First-principles data

r2SCAN with HSE06's shift predicts that amorphous silicon boron yttrium oxynitride (Si₀.₆₅B₀.₂₉Y₀.₀₆O₀.₉₅₁N₀.₅₈₃) (remark: a learned potential made the glass) has a calculated Tauc gap of 5.244 eV and a refractive index at 633 nm of 1.721.
r2SCAN gives YAgZn2 (space group Fm-3m) a mean Bader charge (Y) of 1.54 e, a mean Bader charge (Ag) of -0.70 e and a mean Bader charge (Zn) of -0.42 e.
r2SCAN+rVV10 gives AgCl₆RbY (space group C2, no. 5) a band centre from the valence band top (filled shells, Cl 3p) of -1.88 eV.
r2SCAN gives B₂CNi₂Pr (space group I4/mmm, no. 139) an electrons per atom (filled shells, Pr 5d) of 2.1, a band centre from the Fermi level (filled shells, Pr 5d) of -3.62 eV, an electrons per atom (filled shells, Ni 3d) of 8.8, a band centre from the Fermi level (filled shells, Ni 3d) of -2.31 eV, an electrons per atom (filled shells, B 2p) of 2.6 and a band centre from the Fermi level (filled shells, B 2p) of -4.64 eV.
r2SCAN gives AgAu₂S₄TiTl (space group P4̄2m, no. 111) a volume of 25.2 Å³/atom.
PET-MAD-S 1.6 (machine-learned potential) gives Ba₂GaO₆Ta (space group Fm3̄m, no. 225) a longitudinal speed of sound in a polycrystal of 6.112 km/s, a transverse speed of sound in a polycrystal of 3.511 km/s and an elastic Debye temperature of 492.3 K.
As measured, unstrained Cu2O (cuprite, Pn-3m) has a highest zone-centre phonon of 605 cm⁻¹ (single crystal, infrared reflectance with Kramers-Kronig transformation). HSE06 gives Cu₂O (space group Pn3̄m, no. 224) (+1.5% shear strain between [110] and [001]) (remark: without LO-TO splitting) a highest zone-center phonon frequency of 629 cm-1.
r2SCAN predicts that Al₄Cu (space group I4/m, no. 87) has a unscreened plasma energy of free electrons of 9.98 eV, a least unscreened plasma energy over polarisations of 9.63 eV, a lowest plasmon of 16.05 eV, a plasmonic quality −ε1/ε2 at 633 nm of 0.90, a sunlight absorbed by an opaque piece of 15 % and a daylight through a 10 nm film of 12 %.